Calculated properties

r²SCAN run on bulk Ni₃Ga₇ finished: relative volume change upon formation from the pure elements = -11.9 %, formation enthalpy = -296 kJ/mol, energy relative to competing phases = 13 kJ/mol
r²SCAN run on La₃RhIn₃Ge₂ (space group P6̄2m, no. 189) finished: E above hull = 0.0 meV atom⁻¹, E_coh = 4.43 eV/atom, N(E_F) = 0.34 per eV per atom, γ_bare = 7.29 mJ/(mol K²), crystal density = 7.56 g/cc
r²SCAN run on Sr₂IrZn₃Sn₄ (space group P4̄m2, no. 115) finished: E above hull = 110 meV atom⁻¹, E_coh = 3.18 eV/atom, N(E_F) = 0.43 per eV per atom, γ_bare = 10.1 mJ/(mol K²), crystal density = 7.27 g/cc, formation enthalpy with spin-orbit coupling = -0.363 eV/atom
r²SCAN run on Ba2MgZn3 (space group Cmcm) finished: E above hull = 42 meV atom⁻¹, E_coh = 1.85 eV/atom, N(E_F) = 0.52 per eV per atom, γ_bare = 7.32 mJ/(mol K²), crystal density = 4.67 g/cc
r²SCAN run on Bi₂ScInO₆ (space group R3, no. 146) finished: phonon entropy S_ph(50 K) = 26 J/(mol K), phonon entropy S_ph(100 K) = 74 J/(mol K), phonon entropy S_ph(200 K) = 168 J/(mol K), phonon entropy S_ph(298 K) = 244 J/(mol K), phonon entropy S_ph(600 K) = 401 J/(mol K), phonon entropy S_ph(1000 K) = 524 J/(mol K)
PBEsol+DMFT run on CrP (space group Cmcm, no. 63) finished: electronic specific heat coefficient = 6.232 mJ/(mol K²)
r2SCAN+rVV10 run on PuSn4Te5 (space group I4/mmm) finished: E above hull = 58 meV atom⁻¹, E_coh = 3.51 eV/atom, N(E_F) = 0.29 per eV per atom, γ_bare = 6.8 mJ/(mol K²), crystal density = 7.02 g/cc, formation enthalpy with spin-orbit coupling = -0.461 eV/atom
PBEsol, harmonic run on Sc3MgCo8 (space group R3m) finished: ω_upper/ω_lower for the first phonon band gap (PBEsol, 1 if none) = 1, zero-point vibrational energy calculated with PBEsol = 37.4 meV atom⁻¹, vibrational entropy at 298 K (PBEsol) = 336 J/(mol K)
PBEsol+DMFT run on ZrPd2Au (space group I4/mmm), at 5 GPa finished: electronic specific heat coefficient = 3.088 mJ/(mol K²)
r²SCAN run on HfZr₃V₈ (space group R3m, no. 160) finished: E above hull = 64 meV atom⁻¹, E_coh = 5.01 eV/atom, N(E_F) = 1.46 per eV per atom, γ_bare = 41.2 mJ/(mol K²), crystal density = 7.00 g/cc, formation enthalpy with spin-orbit coupling = 0.054 eV/atom
r2SCAN+rVV10, harmonic run on SnV₄O₁₂ (space group C2, no. 5) finished: upper bound over lower bound of the lowest forbidden phonon frequency range (DFT-r2SCAN, 1 if there is none) = 1.08, DFT-r2SCAN zero point energy = 77.2 meV atom⁻¹, entropy of lattice vibrations at 298 K at the r2SCAN level = 348 J/(mol K)
PBEsol+DMFT run on NbSeS (space group R3̄m, no. 166) finished: electronic specific heat coefficient = 4.368 mJ/(mol K²)
r²SCAN run on Zr₂RuAl₃ (space group R3̄m, no. 166) finished: E above hull = 24 meV atom⁻¹, E_coh = 5.41 eV/atom, N(E_F) = 0.84 per eV per atom, γ_bare = 11.94 mJ/(mol K²), crystal density = 5.91 g/cc
r²SCAN run on Ca₃Ir(CN)₃ (space group P6₃/m, no. 176) finished: C_V,m at 50 K = 43 J/(mol K), C_V,m at 100 K = 95 J/(mol K), C_V,m at 200 K = 154 J/(mol K), C_V,m at 298 K = 184 J/(mol K), C_V,m at 600 K = 219 J/(mol K), C_V,m at 1000 K = 235 J/(mol K)
r²SCAN run on ScMn₂Al₄ (space group I4/mmm, no. 139) finished: E above hull = 57 meV atom⁻¹, E_coh = 3.91 eV/atom, N(E_F) = 0.51 per eV per atom, γ_bare = 8.47 mJ/(mol K²), crystal density = 3.98 g/cc
r2SCAN+rVV10 run on MnPt₃O₈ (space group R3̄m, no. 166) finished: C_V,m at 50 K = 26 J/(mol K), C_V,m at 100 K = 65 J/(mol K), C_V,m at 200 K = 150 J/(mol K), C_V,m at 298 K = 209 J/(mol K), C_V,m at 600 K = 271 J/(mol K), C_V,m at 1000 K = 289 J/(mol K)
r²SCAN run on V2WPt8 (space group C2/m) finished: E above hull = 42 meV atom⁻¹, E_coh = 6.14 eV/atom, N(E_F) = 0.68 per eV per atom, γ_bare = 17.6 mJ/(mol K²), crystal density = 18.67 g/cc, formation enthalpy with spin-orbit coupling = -0.416 eV/atom
r²SCAN run on VCrB4 (space group I-4m2) finished: E above hull = 16 meV atom⁻¹, E_coh = 6.03 eV/atom, N(E_F) = 0.32 per eV per atom, γ_bare = 4.44 mJ/(mol K²), crystal density = 5.21 g/cc
r²SCAN run on Ca₂CuAuAs₂ (space group P6̄m2, no. 187) finished: E above hull = 27 meV atom⁻¹, E_coh = 3.81 eV/atom, N(E_F) = 0.02 per eV per atom, γ_bare = 0.30 mJ/(mol K²), crystal density = 6.39 g/cc, formation enthalpy with spin-orbit coupling = -0.949 eV/atom
PBEsol+DMFT run on Hf₅Co (space group P4/mmm, no. 123) finished: electronic specific heat coefficient = 17.958 mJ/(mol K²)
self-consistent phonons (a learned potential corrected by r2SCAN, on DFT's structure as the potential relaxed it when warm) run on BiSn₄PTe₄ (space group Cm, no. 8), temperature: 300 finished: F_vib(300 K, SCPH, r2SCAN-corrected MLIP) = -73.6 meV atom⁻¹, SCPH vibrational entropy S_vib at 300 K (r2SCAN-corrected potential) = 490 J/(mol K), temperature above which the structure is dynamically stable by SCPH with a machine-learning potential corrected to r2SCAN = 0.0 K, anharmonicity score at 300 K for classical nuclei from SCPH with an r²SCAN-corrected ML potential = 0.34
r2SCAN+rVV10 run on C4H14Al2N2O10P2 (space group P21/c) finished: phonon entropy S_ph(50 K) = 24 J/(mol K), phonon entropy S_ph(100 K) = 78 J/(mol K), phonon entropy S_ph(200 K) = 201 J/(mol K), phonon entropy S_ph(298 K) = 316 J/(mol K), phonon entropy S_ph(600 K) = 626 J/(mol K), phonon entropy S_ph(1000 K) = 938 J/(mol K)
r²SCAN run on LaPtAl₅ (space group P4/mmm, no. 123) finished: E above hull = 118 meV atom⁻¹, E_coh = 4.55 eV/atom, N(E_F) = 0.38 per eV per atom, γ_bare = 6.30 mJ/(mol K²), crystal density = 5.71 g/cc, formation enthalpy with spin-orbit coupling = -0.614 eV/atom
r²SCAN run on Ti2PdZn3 (space group Fmmm) finished: E above hull = 54 meV atom⁻¹, E_coh = 3.33 eV/atom, N(E_F) = 0.69 per eV per atom, γ_bare = 9.78 mJ/(mol K²), crystal density = 7.43 g/cc
r²SCAN run on La₄IrIn₃ (space group P4/mmm, no. 123) finished: E above hull = 67 meV atom⁻¹, E_coh = 4.40 eV/atom, N(E_F) = 0.73 per eV per atom, γ_bare = 13.76 mJ/(mol K²), crystal density = 7.88 g/cc, formation enthalpy with spin-orbit coupling = -0.638 eV/atom
r²SCAN run on Rh₂NiGe (space group Fm3̄m, no. 225) finished: E above hull = 28 meV atom⁻¹, E_coh = 5.18 eV/atom, N(E_F) = 0.54 per eV per atom, γ_bare = 5.12 mJ/(mol K²), crystal density = 10.75 g/cc
GGA-PBEsol run on AlNbO₄ (space group I4₁md, no. 109) finished: isobaric heat capacity at 300 K = 108.60 J/(mol K), entropy (298.15 K) = 94.26 J/(mol K), static refractive index n(0) averaged over directions = 2.293, extraordinary minus ordinary refractive index = -0.002; vs expt.: AlNbO4 (C2/m): heat capacity = 98.88 J/(mol K) (polycrystal, 273 K, DSC)
r2SCAN, harmonic, at constant volume run on Co₅Be₃GeSi (space group R3m, no. 160) finished: molar heat capacity at constant volume at 298 K (harmonic, r²SCAN) = 203 J/(mol K)
PBEsol+DMFT run on Co₃Cu₃Sn₂ (space group Pm, no. 6) finished: electronic specific heat coefficient = 18.864 mJ/(mol K²)
r2SCAN+rVV10 run on KCd₄Sb₃ (space group R3̄m, no. 166) finished: E above hull = 0.0 meV atom⁻¹, E_coh = 2.07 eV/atom, N(E_F) = 0.03 per eV per atom, γ_bare = 0.56 mJ/(mol K²), crystal density = 5.82 g/cc, formation enthalpy with spin-orbit coupling = -0.243 eV/atom
r²SCAN run on DyGa (space group Cmcm, no. 63) finished: C_V,m at 50 K = 22.8 J/(mol K), C_V,m at 100 K = 39.2 J/(mol K), C_V,m at 200 K = 46.8 J/(mol K), C_V,m at 298 K = 48.4 J/(mol K), C_V,m at 600 K = 49.6 J/(mol K), C_V,m at 1000 K = 49.8 J/(mol K)
PBEsol+DMFT run on Y₇Co₂Te₂ (space group Imm2, no. 44) finished: electronic specific heat coefficient = 26.81 mJ/(mol K²)